Calculated properties

Fe₅Ni₂Pt (space group I4/mmm) / DFT (r2SCAN) / sizes of spin moments (with spin-orbit coupling, Ni): 0.80 μB / sizes of spin moments (with spin-orbit coupling, Pt): 0.45 μB / net spin moment (with spin-orbit coupling): 16.39 μB per formula unit
delafossite AgAlO2 (space group R-3m) / hybrid DFT (HSE06) / calculated band gap: 2.87 eV; vs observed: band gap = 3.2 eV (3-layer polytype, powder, diffuse reflectance)
Zr₂TaNb₅Se₁₂ (space group P1) / hybrid DFT (HSE06) / calculated band gap: 1.03 eV
Fe₇Ni (space group Pmmm), ε_biax = -1.5% in the (001) plane / MACE-MPA-0 (machine-learned potential) / energy relative to the unstrained cell: 6.384 meV/atom / mean in-plane stress, positive in tension: -5.901 GPa
Ba₄LaCrTi₄O₁₅ (space group Cmmm) / hybrid DFT (HSE06) / calculated band gap: 2.93 eV
Ba10YBi9O30 (space group P-1) / hybrid DFT (HSE06) / calculated band gap: 1.10 eV
rock salt YTe (space group Fm3̄m) / r2SCAN+rVV10 / electrons per atom (filled shells, Y 4d): 2.3 / electrons per atom (filled shells, Te 5s): 1.6 / band centre from the Fermi level (filled shells, Te 5s): -13.04 eV / electrons per atom (filled shells, Te 5p): 4.5 / band centre from the Fermi level (filled shells, Te 5p): -4.73 eV
CsMgSbCl₆ (space group P312) / r2SCAN+rVV10 / distance to the next valence band: 1.29 eV
BaIn₂Sb (space group P4mm) / r2SCAN+rVV10 / states at Fermi level with spin-orbit coupling: 0.22 per eV per atom
Rb2CoF6 (space group Fm-3m), -1.2% uniaxial strain along [001] / r2SCAN+rVV10 / volume: 16.2 Å³/atom; vs observed: unstrained Rb2CoF6 (Fm-3m): volume = 16.82 Å³/atom (diffraction)
rhombohedral CsGeBr3 (space group R3m) / r2SCAN+rVV10 / isochoric specific heat at 298 K: 0.275 J/(g K)
SrRuCdH₆ (space group Cm) / PET-OMAD-S+D3(BJ) (machine-learned potential) / volume: 10.0 Å³/atom
CsPb2IF4 (space group P4/mmm) / hybrid DFT (HSE06) / calculated band gap: 3.16 eV
rock-salt ScN (space group Fm-3m) / hybrid DFT (HSE06) / calculated least direct gap: 2.01 eV; vs observed: smallest direct gap = 2.1 eV (rock-salt)
LaMnInSe₃ (space group Cmcm) / r2SCAN+rVV10 / energy above hull: 118 meV/atom / cohesive energy: 4.36 eV/atom / density: 5.23 g/cm³
Zn₂STe (space group P3m1), ε_biax = -2.4% in the (112̄0) plane / PET-OMat-S (machine-learned potential) / energy relative to the unstrained cell: 8.832 meV/atom / mean in-plane stress, positive in tension: -2.373 GPa